First-principles data

At the DFT (r2SCAN) level, Zr3AuAl3 (Cmcm) shows a bulk modulus of 121 GPa.
According to RPA, perovskite KNiF$_3$ (Pm$\bar{3}$m, cubic) (geometry: r2SCAN+U) has a bulk modulus of 93 GPa. Experiment gives KNiF3 (Pm-3m) a bulk modulus of 85 GPa (from the measured elastic constants of Rousseau et al. 1974).
At the DFT (r2SCAN) level, Tc$_2$Ru$_2$C (P6$_3$/mmc, hexagonal) shows a bulk modulus of 342 GPa.
At the DFT-PBEsol level, Y$_2$PdAg (P4/mmm, tetragonal) shows a bulk modulus of 86 GPa.
According to DFT (r2SCAN), Ga$_4$GeS$_4$ (Pa$\bar{3}$, cubic) has a bulk modulus of 44 GPa.
According to DFT (r2SCAN), Sr$_2$Pt$_3$O$_8$ (C2/m, monoclinic) has a bulk modulus of 125 GPa.
According to GFN1-xTB (tight binding), Si$_4$GeSn$_3$ (P2, monoclinic) has a bulk modulus of 69 GPa.
At the DFT-PBEsol level, Lu$_2$Ti$_4$Ga$_3$N$_3$ (Cmcm, orthorhombic) shows a bulk modulus of 147 GPa.
At the DFT (r2SCAN) level, LiPbCl$_3$ (Pnma, orthorhombic) shows a bulk modulus of 33 GPa.
According to r2SCAN+rVV10, SrCl$_2$·2H$_2$O (C2/c, monoclinic) has a bulk modulus of 34 GPa.
According to DFT-PBEsol, Fe$_7$Ga$_4$Al$_{20}$ (Pm$\bar{3}$, cubic) has a bulk modulus of 131 GPa.
At the DFT (r2SCAN) level, double perovskite Ba$_2$ScSbO$_6$ shows a bulk modulus of 154 GPa.